DFT results

Task: estimate the r²SCAN result for ZrAg5O3 (P31m).
Answer: bulk modulus K 85 GPa

Q: What does r²SCAN give for K2Zn2O3 (P21/c)?
A: The bulk modulus K is 82 GPa.

Q: What does r²SCAN+rVV10 give for ZrCl2 (P-1)?
A: The bulk modulus K is 33 GPa.

Q: What does r²SCAN give for Sr2PtO4 (Pbam)?
A: The bulk modulus K is 112 GPa.

Task: estimate the optB88-vdW result for rock-salt PbSe (Fm-3m).
Answer: bulk modulus K 50 GPa
Measurements on PbSe (Fm-3m) find a bulk modulus of 54.1 GPa.

Q: What does PET-MAD-S 1.6 (machine-learned potential) give for CdTa2Mo (P4/mmm)?
A: The bulk modulus K is 146 GPa.

Task: estimate the r²SCAN result for Mg4Pt2InGe (P-6m2).
Answer: bulk modulus K 93 GPa

Task: estimate the HSE result for YNi4Sn (Cmmm).
Answer: bulk modulus K 140 GPa